First-principles data

- TlSnSbBr6 (P312): r²SCAN E_form -0.91 eV per atom
- triclinic C₁₆H₁₄F₃N₃O₃ (P1̄, #2): r²SCAN+rVV10 E_form -0.38 eV per atom
- monoclinic Al(NH₂)F₂ (Cc, #9): vdW-DF3-opt2 E_form -1.97 eV per atom
- orthorhombic Rb₂LiCuSeS (Pmm2, #25): rev-vdW-DF2 E_form -0.95 eV per atom
- trigonal GdLuCu₂Ge₂ (P3m1, #156): r²SCAN E_form -0.71 eV per atom
- monoclinic CaWS₄ (P2/c, #13): GGA-PBEsol E_form -0.92 eV per atom
- triclinic C₆H₂₀CoN₂O₁₂ (P1̄, #2): r²SCAN+U+rVV10 E_form -0.90 eV per atom
- orthorhombic BiGaSe₃ (Ama2, #40): r²SCAN+rVV10 E_form -0.53 eV per atom
- tetragonal ZrAgCu (I4mm, #107): HSE E_form -0.04 eV per atom
- Ge8Te7S (R3m): r²SCAN+rVV10 E_form -0.05 eV per atom
- YCuIn5 (P4/mmm): GGA-PBEsol E_form -0.26 eV per atom
- trigonal ditantalum nitride (P3̄1m, #162): r²SCAN E_form -1.03 eV per atom; vs expt.: formation enthalpy -270.7 kJ/mol (298.15 K, combustion bomb calorimetry)
- trigonal Cs₃RbAu₆S₅ (P31m, #157): r²SCAN+rVV10 E_form -0.73 eV per atom
- triclinic C₆H₂₈N₆S₆Pb₂ (P1̄, #2): mBEEF (remark: doubtful: it includes the strain energy of another functional's geometry) E_form -0.22 eV per atom
- CoIn2 (Fddd): vdW-DF2 (remark: doubtful: it includes the strain energy of another functional's geometry) E_form 0.29 eV per atom
- orthorhombic La₃RhAg (Cmcm, #63): r²SCAN E_form -0.45 eV per atom
- gamma′-vanadium pentoxide (Pnma, #62): r²SCAN E_form -2.46 eV per atom; vs expt.: V2O5 (orthorhombic, Pmmn): formation enthalpy -1551 kJ/mol, or -2.296 eV/atom (298 K)
- cubic Mg₃Zr₃N (Fd3̄m, #227): r²SCAN E_form -0.51 eV per atom
- Nb3Ga2 (P4/mbm): vdW-DF3-opt2 (remark: doubtful: it includes the strain energy of another functional's geometry) E_form -0.37 eV per atom
- monoclinic Nb₂NiSe₂S₄ (C2/m, #12): r²SCAN+rVV10 E_form -0.91 eV per atom
- cubic Pd₄MgAl₃ (Im3̄m, #229): optB88-vdW (remark: doubtful: it includes the strain energy of another functional's geometry) E_form -0.85 eV per atom
- monoclinic Ti₃WAl₄ (C2/m, #12): r²SCAN+SOC E_form -0.36 eV per atom
- orthorhombic HfCoRhPt (Pmmm, #47): r²SCAN E_form -0.77 eV per atom
- NbTl3Sn (R-3m): r²SCAN E_form 0.10 eV per atom